| Crystal | Space group | Case | experimental value | Theory | Volume [Å³ per atom] |
|---|---|---|---|---|---|
| Y3Pt2Au3 | P-62m | - | - | LDA | 20.1 |
| Pd2Ti | #139 | -1% uniaxial strain along [001] | - | PET-MAD-S 1.6 (machine-learned potential) | 15.2 |
| RaSrTe2 | R-3m | - | - | r²SCAN+rVV10 | 41.8 |
| Cl8Cs3RbZn2 | #164 | - | - | r²SCAN+rVV10 | 33.7 |
| Fe3Ni2Pt | #156 | - | - | PBEsol | 11.9 |
| InLaTe3Zn | #11 | - | - | r2SCAN | 35.9 |
| As4Ba3In2 | #12 | - | - | r²SCAN+rVV10 | 31.2 |
| AgLaOSb | #129 | - | - | r2SCAN | 22.4 |
| Cs2F6Pt | #225 | - | - | vdW-DF | 20.5 |
| AsCa2Cd2ClS2 | #44 | - | - | PET-MAD-S 1.6 (machine-learned potential) | 24.2 |
| O5Pu2Si | #15 | - | - | r²SCAN+U | 15.0 |
| LiNi9Pd2 | #164 | - | - | PET-OMat-S (machine-learned potential) | 11.6 |
| NiRh3Se8 | #12 | - | - | r²SCAN+rVV10 | 19.1 |
| O4Sc5 | #87 | - | - | r2SCAN | 12.4 |
| WC-type MoP | - | - | volume = 14.35 Å³/atom (diffraction) | PBEsol | 14.2 |
| Cd3HgS4 | #38 | - | - | Stillinger-Weber (force field) | 24.9 |
| Mo5W | #65 | - | - | r²SCAN+SOC | 15.7 |
| Fr2Mg2S3 | #12 | - | - | r²SCAN+rVV10 | 30.1 |
| Pb3SnTe3S | Cm | - | - | PET-MAD-S 1.6 (machine-learned potential) | 32.9 |
| chalcopyrite CuInTe2 | - | - | volume = 29.33 Å³/atom (diffraction) | r²SCAN+rVV10 | 29.8 |
| Al6AsSb5 | #25 | - | - | LDA | 27.7 |
| Cs3CuCl5 | Ibam | - | - | r²SCAN+rVV10 | 33.3 |
| Cd8S5Te3 | #156 | - | - | PBEsol | 28.0 |
| Co2Ir3Zn3 | #59 | 2 + 2 superlattice | - | MACE-MPA-0 (machine-learned potential) | 13.4 |